First-principles data

[DFT-PBEsol] Ga3P2As (I-4m2): calculated band gap E_g = 1.27 eV
[DFT-PBE] Hf5C2N3 (R-3m), -4.5% biaxial strain in the (0001) plane: calculated band gap E_g = 0.00 eV
[DFT-r2SCAN] PbLa3B (Pm-3m): calculated band gap E_g = 0.00 eV
[DFT-r2SCAN] NaMn(SO4)F (C2/c): calculated band gap E_g = 3.61 eV
[RPBE] α-Ti (P63/mmc), at 3 GPa: calculated band gap E_g = 0.00 eV; vs measured: Ti (P63/mmc) at ambient pressure: band gap = 0 eV (a metal, no gap)
[DFT-r2SCAN] Mn5Ga3Al2 (P4/mmm): calculated band gap E_g = 0.00 eV
[DFT-r2SCAN] cubic PbCsCl3: calculated band gap E_g = 2.46 eV
[DFT-HSE06] CsRb3AuSb (Cmcm): calculated band gap E_g = 0.85 eV
[PBE+D4] rock-salt LiF: calculated band gap E_g = 8.98 eV; vs measured: band gap = 13.7 eV (single crystal, optical absorption)
[GW (G0W0@PBE)] RbBr (Fm-3m), in the RbI lattice: calculated band gap E_g = 6.68 eV; vs measured: unstrained RbBr (rocksalt, Fm-3m): band gap = 7.4 eV
[DFT-PBEsol] rock-salt TaC, pressure: 6 GPa: calculated band gap E_g = 0.00 eV
[HSE06@PBE] ZrO2 (P42/nmc), +3% biaxial strain in the (001) plane, other dimensions held: calculated band gap E_g = 5.56 eV; vs measured: unstrained ZrO2 (tetragonal, P42/nmc): band gap = 5.8 eV
[HSEsol] ordered Mg0.5Zn0.5O (R3m): calculated band gap E_g = 3.28 eV; vs measured: Mg0.5Zn0.5O (alloy): band gap = 4.5 eV (film, metastable solid solution)
[r2SCAN+U] Cs3NiO5C (P-1): calculated band gap E_g = 1.68 eV
[DFT-HSE06] Dy2O2S (P-3m1) (remark: 4f levels left out): calculated band gap E_g = 4.10 eV
[DFT (LDA)] MoPt2-type Pt2V: calculated band gap E_g = 0.00 eV
[DFT-PBE] hexagonal WC (P-6m2), +1.2% [0001] uniaxial strain: calculated band gap E_g = 0.00 eV; vs measured: unstrained WC (P-6m2): band gap = 0 eV (a metal, no gap)
[DFT-r2SCAN] Ca2InTa3O10 (P4/mmm): calculated band gap E_g = 2.10 eV
[DFT-HSE06] CuZn2GaTe4 (I-4): calculated band gap E_g = 1.54 eV
[DD-RSH-CAM with spin-orbit coupling] herzenbergite (SnS): calculated band gap E_g = 1.31 eV; vs measured: band gap = 1.09 eV (orthorhombic, 300 K, direct)
[BLYP] Mg2SiO4 (Fd-3m), at 2.5 GPa: calculated band gap E_g = 5.45 eV; vs measured: Mg2SiO4 (forsterite, Pnma) at ambient pressure: band gap = 8.7 eV (300 K, normal-incidence specular reflectance)
[DFT-HSE06] NaAg4S2I (Cm): calculated band gap E_g = 1.48 eV
[DD-RSH-CAM with spin-orbit coupling] Li6GeBr8 (Fm-3m): calculated band gap E_g = 4.92 eV
[GW (G0W0@PBEsol)] luzonite Ga0.75Al0.25As (P-43m): calculated band gap E_g = 1.56 eV; vs measured: Ga0.75Al0.25As (alloy, F-43m): band gap = 1.81 eV (film, 300 K, direct, reflectivity)